Computed values

We ran r²SCAN+rVV10 with HSE06 band edges on a Zn-on-Ga substitution (Zn(Ga)) in GaPoBr (P2_1/c, no. 14) (remark: further charges may be stable) and found that its emission width at 300 K (electron capture at charge 0) is 0.51 eV. When Zr2Ni3Si (P63/mmc) is calculated with r2SCAN, the interband ε2 (3 eV) is 17 and the interband ε2 (5 eV) is 9.6. When Y2NiIrIn4 (Amm2, no. 38) is calculated with r2SCAN, the reflectance (450 nm) is 49 %, the reflectance (550 nm) is 51 %, the reflectance (633 nm) is 52 % and the reflectance (650 nm) is 53 %. When orthorhombic CrB(111) deposited on monoclinic Ga2Se3(010) is calculated with r²SCAN+rVV10 with HSE06 band edges (remark: this method failed a lab check: a barrier's change between two metals on one substrate), the electron barrier is 0.695 eV and the hole barrier is 1.36 eV. We ran r2SCAN on Li2Cr3PaN6 (C2/m) and found that its states at the Fermi level per eV per atom of its element (Cr 3d) is 0.42, its states at the Fermi level per eV per atom of its element (Pa 6d) is 0.019, its states at the Fermi level per eV per atom of its element (Pa 5f) is 0.12 and its states at the Fermi level per eV per atom of its element (N 2p) is 0.17. We ran r2SCAN on TiCrMnAl (F-43m, no. 216) and found that its mean Bader charge (Ti) is 1.06 e, its mean Bader charge (Cr) is -0.49 e, its mean Bader charge (Mn) is -1.11 e and its mean Bader charge (Al) is 0.54 e. We ran WC on rock-salt ZnTe (Fm-3m) and found that its volume is 23.2 Å³ per atom. Experimentally, ZnTe (F-43m) has a volume of 28.22 Å³/atom (diffraction). We ran HSE06 on B on Si's site in amorphous La2Si2O7 (remark: this method missed its lab check; a learned potential made the glass) and found that its standard deviation over sites of the vertical level above valence band (charge 0 to -1) is 0.29 eV.